Computed values

We ran DFT-PBE on anti-NiAs-type niobium(III) nitride and found that its calculated electronic band gap is 0.0 eV. Experiment gives NbN (δ, cubic, Fm-3m) a band gap of 0 eV (a metal, no gap).

We ran an independent-particle absorption spectrum (r²SCAN, shifted to G0W0's gap) on antifluorite Mg2Ge (space group Fm-3m) (remark: on G0W0's gap) and found that its birefringence at a wavelength of 1064 nm is 0.000 and its refractive index at 1064 nm is 3.74. In experiments on it, the refractive index is 3.9 (at 550 nm, approximate value).

When 6H-SiC (space group P63mc) (started as P63mc) is calculated with GFN1-xTB (tight binding), the E − E_ZB is 14.24 meV/atom.

When Ce2N2S (space group P-3m1) is calculated with DFT (r2SCAN), the formation enthalpy is -2.0 eV per atom.

We ran DFT (r2SCAN) on IrAsSe (space group P213) and found that its magnetization M is 0.0 Bohr magnetons per atom.

When In2AlP3 (space group I-4m2) is calculated with DFT (LDA) (remark: doubtful: it includes the strain energy of another functional's geometry), the formation enthalpy is -0.3 eV per atom.

When PdNi2 (space group P-3m1) is calculated with DFT-PBEsol (remark: without LO-TO splitting), the ω_max(Γ) is 274 1/cm.

We ran DD-RSH-CAM on Na2Be4SiP2 (space group I4/mmm) and found that its calculated electronic band gap is 0.6 eV.

We ran PBEsol+DMFT at 600 K on CsRbPd2Cl6 (space group Fm-3m) (double counting: following, kelvin: 600) and found that its DMFT magnetic-ion character of the band-edge states (lesser of the two edge values, 0 if there is no gap or a broad band defines it) is 0.0 %.

We ran r²SCAN+rVV10 on HgInSbTe (space group Pmm2) and found that its crystal density is 6.69 g cm⁻³, its cohesive energy of the solid is 2.33 eV per atom and its DOS at E_F is 0.00 per eV per atom.

When K2Pb2Si2O7 (space group P-3m1) is calculated with r²SCAN, of the electrons alone, at long wavelengths, the real part of the refractive index is 1.838 and the birefringence δ is 0.176. Experiment gives K2Pb2Si2O7 (phase not stated) a refractive index of 1.72 (at 589 nm, least principal value).

We ran an optimally tuned hybrid (PBE-based) on double perovskite caesium sodium bismuth chloride and found that its short-range HFX fraction α_SR (tuned) is 42.0 % and its Wannier function spread (tuning orbital) is 8.50 Å².

When cubic diamond (carbon) (at p = 9 GPa) is calculated with PET-OMAD-S (machine-learned potential), the bulk modulus is 460 GPa. As measured, C (diamond, Fd-3m) at ambient pressure has a bulk modulus of 443 GPa (polycrystal, CVD diamond).

When Rb2ScBr3Cl2 (space group P21) (no spin) is calculated with DFT-PBE, the formation enthalpy is -1.9 eV per atom.

When ZrSiSb (space group Pnma) is calculated with DFT (r2SCAN), the solar absorptivity of a planar surface is 52 %, the Q_LSP (−ε′/ε″) at 633 nm is 0.00 and the reflectance (633 nm) is 41 %.

When Sb(Nb) in NbWO4 (space group P-6m2) (1 of 4 replaced) is calculated with DFT (LDA), the mean density of states in a window of roughly ±0.4 eV centred on E_F is 0.265 states/eV per atom.

When cubic columbium carbide (at p = 10 GPa) is calculated with DFT-PBEsol, the volume per atom is 11 Å^3/atom. In the lab, NbC (Fm-3m) at ambient pressure shows a volume of 11.16 Å³/atom (diffraction).

When germanium(II) telluride (space group Pnma) is calculated with r²SCAN+D4, the formation enthalpy is 0.0 eV per atom. Experiment gives GeTe (R3m) a formation enthalpy of -33.5 kJ/mol.

When SbI3Cl8 (space group P-1) is calculated with r²SCAN+rVV10, averaged at 300 K, the ⟨m_h*⟩ is 3.37 m_0.

We ran DFT-PBEsol on LuPd2Au (space group P4/mmm) and found that its magnetization M is 0.0 Bohr magnetons per atom.

When TiTaAl2 (space group I4/mmm) is calculated with DFT-PBE, the formation enthalpy is -0.3 eV per atom.

When RbFeO(SO4) (space group P21) is calculated with hybrid DFT (HSE06), the formation enthalpy is -1.8 eV per atom.

When RbCuCrF6 (space group C2) is calculated with DFT (r2SCAN), the volume per atom is 15 Å^3/atom.

We ran hybrid DFT (HSE06) on Hg3PCl3 (space group P-3m1) and found that its calculated minimum direct band gap is 2.60 eV.

We ran DFT (r2SCAN) on CaRh2B2 (space group Fddd) and found that its average interband ε_2 from 800 to 2500 nm is 25.1, its ⟨σ_abs⟩/V over the 700–1350 nm band for a small sphere in H₂O is 5.7 μm² per μm³ and its ⟨σ_abs⟩/V over the 400–700 nm band for a small sphere in H₂O is 14.6 μm² per μm³.

When DyRhBe (space group P63/mmc) is calculated with DFT-PBE, the crystal density is 8.65 g cm⁻³, the ΔE vs. competing phases is 33 meV/atom and the DOS at E_F is 0.66 per eV per atom.

We ran an independent-particle absorption spectrum (r²SCAN+rVV10, shifted to HSE06's gap) on NaNbTe2 (space group P63/mmc) (gap: HSE06, wavelength: 1064, thickness: 500) (remark: on HSE06's gap) and found that its α(1064 nm) is 0.00 per μm, its maximum theoretical power conversion efficiency (PCE) of a solar absorber layer 500 nm thick is 21.8 %, its refractive index at 1064 nm is 4.76 and its birefringence at a wavelength of 1064 nm is 2.177.

We ran DFT-PBEsol on Ta3Mo (space group Fm-3m) and found that its calculated electronic band gap is 0.0 eV.

When BaAc2Ge2O8 (space group R-3m) is calculated with DFT (r2SCAN), the formation enthalpy is -2.9 eV per atom.

When Gd2Ni3B6 (space group Cmmm) is calculated with a learned potential, quasi-harmonic to first order, on a structure that the potential relaxed and DFT didn't, the average linear thermal expansion coefficient at room temperature (machine-learning potential) is 8.1 ppm/°C, the mean α_L (ML potential, 300–1000 K) is 9.6 ppm/°C, the Grüneisen parameter γ at room temperature (MLIP) is 1.51, the thermal pressure coefficient αK_T at room temperature (MLIP) is 4.33 MPa/K, the linear thermal expansion coefficient along the a axis at room temperature from a machine-learning potential is 7.2 ppm/°C and the linear thermal expansion coefficient along the b axis at room temperature from a machine-learned potential is 4.7 ppm/°C.

When 1200 °C-grown Si with 10^19.83/cm³ B doping is calculated with VASP (PBEsol), the log₁₀ of the hole density in cm⁻³ is 19.83, the acceptor ionisation energy is 0.0263 eV, the log10 dopant solubility [cm^-3] is 20.22 and the supersaturation expressed as a chemical potential difference is -0.145 eV.

We ran r²SCAN+rVV10 with independent particles and HSE06's gap, at long wavelengths on Ge7SiAs8Se8 (space group Fdd2) (gap: HSE06, wavelength: 589, thickness: 500) and found that its n(0) (IPA) is 2.97 and its IPA birefringence Δn(0) in the static limit is 0.124.